According to r2SCAN meta-GGA, Ag2SiF8 in C2/m has a C11 of 125 GPa, a C12 of 13.2 GPa, a C13 of 19.5 GPa, a C22 of 122 GPa, a C23 of 47.1 GPa and a C33 of 82.8 GPa. At the r²SCAN with HSE06 band edges level, a Mg_La center in La3CuSiS7 in P6_3, No. 173 (remark: further charges may be stable) shows an emission FWHM at 300 K for electron capture in charge state 0 of 0.34 eV. At the r2SCAN meta-GGA level, Ni5Rh4Ir in C2/m, No. 12 shows an average Bader charge of Ni of 0.19 e, an average Bader charge of Rh of -0.16 e and an average Bader charge of Ir of -0.31 e. According to r2SCAN meta-GGA, WPd2Pt in P4mm has a lightness (L*) of 83, an a* value of 0.00, a b* coordinate in CIELAB colour space of -2 and a colour coordinate C* (CIELAB) of 2. According to r2SCAN meta-GGA, Y11Nb3O24 in P1 has a C11 of 280 GPa, a C12 of 102 GPa, a C13 of 96.6 GPa, a C22 of 277 GPa, a C23 of 105 GPa and a C33 of 247 GPa. At the r2SCAN meta-GGA level, baddeleyite-type tantalum oxynitride shows a frequency ω of the strongest infrared-active mode of 431 1/cm, an intensity of the strongest IR band of 1598 km/mol, a total IR intensity of 5311 km/mol and a highest polar LO phonon frequency of 842 1/cm. At the HISS+SOC level, Na2HfSO6 in R-3 shows a second-order elastic constant C33 of 341.9 GPa, a second-order elastic constant C44 of 99.24 GPa, a νH of 0.269, a polycrystalline longitudinal elastic wave velocity vl of 7.553 km/s, a speed of sound (shear waves, polycrystal) of 4.246 km/s and a Debye temperature from elastic constants of 656.1 K. At the r2SCAN meta-GGA level, β-copper aluminum oxide shows a total magnetic moment per atom of 0.0 μB/atom. At the r²SCAN shifted to the HSE06 gap level, Rb2CmTe3O12 in C2/m, No. 12 shows a computed optical absorption onset relative to Eg of 0.02 eV, an E_onset (direct absorption, α = 10/μm) of 2.62 eV, an α at 589 nm (direct transitions only) of 0.98 per μm and an ideal PCE at 0.5 μm absorber thickness (direct transitions only) of 20.7 %. At the r2SCAN meta-GGA level, Co5Ti6 in Immm, No. 71 shows a Debye temperature from elastic constants of 415.0 K. At the r2SCAN meta-GGA level, RaAl2As2O7 in R32, No. 155 shows a hull distance of 0.0 meV/atom, a cohesion energy of 5.39 eV/atom, a ρ of 4.44 g/cm³ and an E_form (SOC) of -2.529 eV/atom. According to r²SCAN+SOC, Mg3SnCl8 in R-3m, No. 166 has a spin splitting of the valence band of 0.00 meV, a spin-splitting coefficient αVB of 0.00 eV Å, a spin splitting ΔCB of 0.00 meV and a k-linear conduction-band spin-splitting coefficient of 0.00 eV Å. At the r2SCAN meta-GGA level, monazite praseodymium phosphate shows an E_f of -3.2 eV/atom. Experimentally, it has a formation enthalpy of -1983 kJ/mol, or -3.426 eV/atom (powder, 298 K, oxide melt solution calorimetry). At the anisotropic Eliashberg theory in PBEsol level, Ru7B3 in P6_3mc, No. 186 shows a superconducting critical temperature Tc (anisotropic Migdal–Eliashberg) of 14.1 K. In experiments on it, the superconducting temperature is 2.6 K (from the bulk magnetisation, on a single crystal). At the r²SCAN+rVV10 level, B2 TbMg(100)/orthorhombic NiGe(001) shows an interfacial work of separation of 3.14 J m⁻², a shortest interfacial contact distance of 2.64 Å and a ΔΦ (TbMg relative to NiGe) of -1.69 eV. At the r²SCAN+rVV10 level, Ba3MgGa in Cmcm, No. 63 shows a shear modulus μ of 10.1 GPa, a Young's modulus E of 24.7 GPa, a Poisson ratio of 0.23, a ρ of 4.05 g/cm³ and a hydrostatic bulk modulus of 14.9 GPa.